{"formula": "InRh4Ti3", "sg": "R-3m", "xc": "DFT-r2SCAN", "mean Bader effective charge Q_B of Ti [e]": 1.51, "mean Bader effective charge Q_B of Rh [e]": -1.20, "mean Bader effective charge Q_B of In [e]": 0.27}
{"formula": "Ta2TiHfB4", "sg": "Pmm2", "xc": "DFT-r2SCAN", "lightness in the CIE L*a*b* color space": 73, "a* value": 3, "CIELAB b*": 2, "C*": 4}
{"formula": "PdNa2P2O7", "sg": "C2/c", "xc": "r²SCAN+SOC", "remark": "The holes are so heavy that they may hop rather than move in bands, which the calculation assumes", "ratio of electrical conductivity to relaxation time at 900 K without doping [×10¹⁸ per Ω m s]": 5.5e-05}
{"formula": "melt-quenched amorphous Ge–Si–Te (10 at.% Ge, 37 at.% Si and 53 at.% Te)", "xc": "r²SCAN+rVV10", "remark": "a learned potential made the glass; its conductivities tend to be high", "300 K min. thermal conductivity (Cahill-Pohl) [W m-1 K-1]": 0.30, "high-temperature limit of the Cahill-Pohl minimum thermal conductivity [W m-1 K-1]": 0.31, "speed of sound (longitudinal) [km/s]": 2.67, "transverse sound velocity v_t [km/s]": 1.50}
{"formula": "Mo4SiC2P", "sg": "P-6m2", "xc": "BEEF-vdW", "D(E) averaged from about 0.2 eV below to about 0.2 eV above E_F [states/eV per atom]": 0.653}
{"formula": "Ag3Bi3SnSe8", "sg": "R-3m", "case": "electrons", "xc": "r²SCAN+SOC", "remark": "The undoped crystal's own electrons and holes change the coefficient by 10 μV/K or more up to 10¹⁹ per cm³ at 300 K, up to 10²⁰ at 600 K and up to 10²⁰ at 900 K, and the second set's often at heavier doping and lower temperature too. Those values, of which some even have their sign reversed, hang on the gap, and on giving electrons and holes the same relaxation time. r2SCAN usually makes a gap too narrow. HSE06 gives these bands a gap of 0.45 eV", "maximum S²σ/τ at 300 K for abs(S) ≥ 100 μV/K [×10¹⁰ W/(m K² s)]": 3.0, "maximum S²σ/τ at 600 K for abs(S) ≥ 100 μV/K [×10¹⁰ W/(m K² s)]": 17}
{"formula": "CsAsTe2", "sg": "P2_1/c", "xc": "r²SCAN+rVV10", "formation energy from the elements [eV atom⁻¹]": -0.56}
{"formula": "SnNiCa", "sg": "Pnma", "xc": "DFT-r2SCAN", "lightness in the CIE L*a*b* color space": 72, "a* value": -5, "CIELAB b*": -3, "C*": 6}
{"formula": "magnesium sesquicarbide (Mg2C3)", "sg": "Pnnm", "case": "-3.6% biaxial strain in (001), no Poisson relaxation", "xc": "DFT-PBEsol", "static ε_r": 9.7}
{"formula": "MoTa3", "sg": "Immm", "xc": "SevenNet-0 (machine-learned potential)", "minimum optical phonon frequency ω_min at the Γ point (imaginary modes negative) [1/cm]": 67.72}
{"formula": "GaNiRh2", "sg": "P4/mmm", "xc": "DFT-r2SCAN", "reflectance (λ = 450 nm) [%]": 56, "reflectance (λ = 550 nm) [%]": 59, "reflectance (λ = 633 nm) [%]": 60, "reflectance (λ = 650 nm) [%]": 60}
{"formula": "RuFeVGe", "sg": "F-43m", "xc": "DFT-r2SCAN", "Im ε_inter at ħω = 3 eV": 22, "Im ε_inter at ħω = 5 eV": 11}
{"formula": "monoclinic As2Te3(201) on top of cubic CdSe(110)", "xc": "r²SCAN+rVV10 with HSE06 band edges", "ΔE_v (As2Te3 relative to CdSe) [eV]": 0.684, "ΔE_c (As2Te3 relative to CdSe) [eV]": -0.0415}
{"formula": "Zn2GeO4", "sg": "P4122", "xc": "a hybrid's calculation of manganese's light (HSE06 ΔSCF on r²SCAN+U's structure, scaled to measurement)", "E_em(Mn²⁺) [eV]": 2.36}
{"formula": "wurtzite aluminum nitride", "case": "N_i-S_N pair", "xc": "PBE0", "ε(0/+1) − E_v [eV]": 1.80}
{"formula": "Sn2Cd2AsP3", "sg": "C2", "xc": "TASK", "calculated E_g,dir^TASK − E_g,fund^TASK [eV]": 0.00}
{"formula": "HgCu2Cl4", "sg": "P-42m", "xc": "DFT-HSE06", "calculated smallest direct band-gap energy E_g,dir [eV]": 1.48, "calculated band gap in the presence of spin-orbit coupling [eV]": 1.45, "calculated minimum direct band gap with spin-orbit coupling [eV]": 1.45}
{"formula": "SnSc2Ag3Se6", "sg": "C2/m", "xc": "DFT-r2SCAN", "real permittivity ε′ at 633 nm": 9.6, "imaginary permittivity ε″ at 633 nm": 4.9}
{"formula": "a-ZrO2–largely disordered BaNi interface", "xc": "r²SCAN with HSE06 band edges", "remark": "a learned potential made the glass; doubtful", "p-type SBH [eV]": 4.453}
{"formula": "PtCoNi2B4", "sg": "Pm", "xc": "PET-OMat-S (machine-learned potential)", "G_VRH [GPa]": 91.84, "aggregate Young's modulus Y (VRH) [GPa]": 247.3, "Voigt-Reuss-Hill Poisson ratio ν_VRH": 0.346, "v_L (polycrystal) [km/s]": 6.289, "polycrystalline shear wave velocity [km/s]": 3.050, "Θ_D (elastic) [K]": 495.8}
{"formula": "ordered Rb0.5K2.5P", "sg": "P3m1", "case": "(0001)-plane biaxial strain: -1.5%", "xc": "AK13", "calculated minimum vertical band gap [eV]": 3.865}
{"formula": "perovskite KZnF3", "sg": "Pm-3m", "case": "at 10 GPa", "xc": "DFT-HSE06", "lattice constant a [Å]": 3.943, "theoretical density [g/cm^3]": 4.374, "mean NN distance [Å]": 2.135, "distance from potassium to the closest atom in its first coordination shell [Å]": 2.788, "first-shell K bond distance (max.) [Å]": 2.788, "dilatation ΔV/V [%]": -9.696, "observed": "KZnF3 (Pm-3m) at ambient pressure: a = 4.055 Å; KZnF3 (perovskite, Pm-3m) at ambient pressure: density = 4.02 g/cm³"}
{"formula": "barium manganese arsenide (BaMn2As2)", "sg": "I4/mmm", "xc": "HSEsol", "T_D [K]": 270, "observed": "Debye temperature = 246 K (tetragonal ThCr2Si2-type, calorimetric, low-temperature heat capacity)"}
{"formula": "InRh2Ba3", "sg": "P2_1/c", "xc": "DFT-r2SCAN", "g(E_F) [per eV per atom]": 0.47}
{"formula": "Zn4AuPdLa2", "sg": "Amm2", "xc": "DFT-r2SCAN", "formation energy from the elements [eV atom⁻¹]": -0.59}
{"formula": "AlCoMn", "sg": "I4mm", "xc": "AM05", "remark": "doubtful: it includes the strain energy of another functional's geometry", "formation energy from the elements [eV atom⁻¹]": -0.22}
{"formula": "La2GeMoO8", "sg": "I-4", "xc": "DFT-r2SCAN", "electron polaron coupling constant α": 5.79, "dimensionless Fröhlich hole–phonon coupling constant": 6.41, "average LO phonon energy [meV]": 56}
{"formula": "orthorhombic Ni3B(010) on a rhombohedral MgAl2Se4(0001) substrate", "xc": "r²SCAN+rVV10", "remark": "this method failed a lab check: work of separation", "ideal work of separation [J/m²]": 1.09}
{"formula": "Ag2YGe2", "sg": "I4/mmm", "xc": "DFT-r2SCAN", "spectral width of the indefinite-permittivity range [eV]": 0.00, "absorptive part ε_2 of the interband dielectric function averaged from 800 to 2500 nm": 32}
{"formula": "Zn2Ni3Ti", "sg": "P4/mmm", "xc": "DFT-r2SCAN", "occupation n_3d per Ti atom": 3.0, "titanium 3d band centre (filled states only, Fermi level at zero) [eV]": -2.13, "occupation n_3d per Ni atom": 9.0, "nickel 3d band centre (filled states only, Fermi level at zero) [eV]": -2.08, "occupation n_3d per Zn atom": 10, "zinc 3d band centre (filled states only, Fermi level at zero) [eV]": -7.47}
{"formula": "karrooite (magnesium dititanate)", "sg": "Cmcm", "xc": "r²SCAN+U", "compression modulus [GPa]": 177, "observed": "bulk modulus = 165 GPa (karrooite, pseudobrookite type, ordered cations, isothermal, K' fixed at 4, high-pressure X-ray diffraction)"}
{"formula": "rock salt magnesium oxide", "case": "V_Mg-V_Mg pair", "xc": "DFT-r2SCAN", "remark": "v_Mg–v_Mg(0) can rearrange into a lower defect; the host may rearrange around v_Mg–v_Mg(0)", "pairing energy (isolated defects minus complex) for (V_Mg-V_Mg)^{×} from V_Mg^{×} + V_Mg^{×} [eV]": 0.22}